First-principles data

[r2SCAN+D3(BJ)] trigonal ordered HfS1.5Se0.5 (P-3m1): formation energy per atom = -1.80 eV atom⁻¹
[r²SCAN] tetragonal SrMnPdGe2 (I-4m2): bulk modulus = 78 GPa
[r²SCAN] orthorhombic Rh3PdSn2 (Pmc21): ε2^inter(3 eV) = 11, ε2^inter(5 eV) = 8.0
[r²SCAN] trigonal RaLa4Ti4O15 (P-3c1): modulus of rigidity (G) = 81 GPa, modulus of elasticity in tension = 209 GPa
[r2SCAN+rVV10 with HSE06 band edges] orthorhombic ordered MgTe0.75S0.25 (Pmn21), Li_{Mg} defect, Wyckoff site 4b, x = 0.23, y = 0.68, z = 0.0 (remark: further charges may be stable): PL band width W(300 K) for electron capture by the 0 state = 0.46 eV
[dielectric-dependent PBE0] a-Si0.6Y0.4O1.31N0.33–4H-SiC interface (remark: a learned potential made the glass): calculated forbidden gap width of the dielectric = 6.09 eV
[r²SCAN] tetragonal Li2O (lithia) (P42/mnm), N_{O} defect, on 1 of 8 sublattice sites: calculated energy gap between occupied and unoccupied states = 1.113 eV
[DFT-LDA] trigonal MnSe2 (manganese diselenide) (P-3m1): atomic volume = 17.8 Å³ per atom; vs experiment: MnSe2 (Pa-3): volume = 22.02 Å³/atom (diffraction)
[r²SCAN] orthorhombic ScPdIn2 (Cmcm): Sc 3d contribution to N(EF) in states per eV per Sc atom = 0.85, Pd 4d contribution to N(EF) in states per eV per Pd atom = 0.12, In 5s contribution to N(EF) in states per eV per In atom = 0.026, In 5p contribution to N(EF) in states per eV per In atom = 0.25
[r²SCAN] orthorhombic Bi2W2O9 (Cmc21): atomic volume = 13.6 Å³ per atom; vs experiment: Bi2W2O9 (Pbcn): volume = 13.41 Å³/atom (298 K, diffraction)
[r2SCAN+U] Fe2PaHfO8 (I-4m2): calculated band-gap energy = 0.00 eV
[r²SCAN] tetragonal Ti2FeNiRh2Al2 (P-4m2): atomic volume = 13.3 Å³ per atom
[r²SCAN] orthorhombic BaSr2Ag4 (Immm): C44 = 18.1 GPa, C55 = 15.0 GPa, C66 = 19.2 GPa
[HSE06+SOC] orthorhombic BaCaGe (Pnma), conduction electrons: largest ratio of power factor to scattering time at 300 K = 2.8 ×10¹⁰ W/(m K² s), largest ratio of power factor to scattering time at 600 K = 8.0 ×10¹⁰ W/(m K² s), largest ratio of power factor to scattering time at 900 K = 16 ×10¹⁰ W/(m K² s)
[r²SCAN] orthorhombic YRhC2 (Amm2): C11 = 193 GPa, C12 = 75.1 GPa, C13 = 71.7 GPa, C22 = 359 GPa, C23 = 213 GPa, C33 = 310 GPa
[r2SCAN+U+rVV10] orthorhombic VOCl (vanadium(III) oxide chloride) (Pmmn): Vzz(V) = -5.73 ×10²¹ V/m², ηQ(V) = 0.77, absolute value of eQV_zz/h at the vanadium nucleus = 7.20 MHz, highest V NQR frequency = 1.44 MHz, Vzz(O) = 1.98 ×10²¹ V/m², ηQ(O) = 0.16